First-principles data

ZnSr$_{2}$O$_{3}$ [Pnma, #62], biaxial ε$_{∥}$ = -1%, (100) plane | DFT-r2SCAN | ε(0) 12.8
YCa$_{2}$SbO$_{6}$ [R$\bar{3}$, #148] | DFT-r2SCAN | ε(0) 17.4
wurtzite-derived Zn$_{2}$PN$_{3}$, +2% uniaxial strain parallel to [100] | DFT-PBEsol | ε(0) 11.1
B1 CaSe | BLYP | ε(0) 13.6 [experiment: static permittivity 7.8]
Mg$_{4}$P$_{6}$ON$_{12}$ [I$\bar{4}$3m, #217] | DFT-r2SCAN | ε(0) 7.5
melilite-type ZnCa$_{2}$Si$_{2}$O$_{7}$ | r2SCANh | ε(0) 10.5 [experiment: static permittivity 11 (polycrystal, microwave measurement)]
Mn$_{2}$CaPN [Cmcm, #63] | r2SCAN and HSE06 | ε(0) 16.7
RhYTe [F$\bar{4}$3m, #216] | DFT-r2SCAN | ε(0) 19.0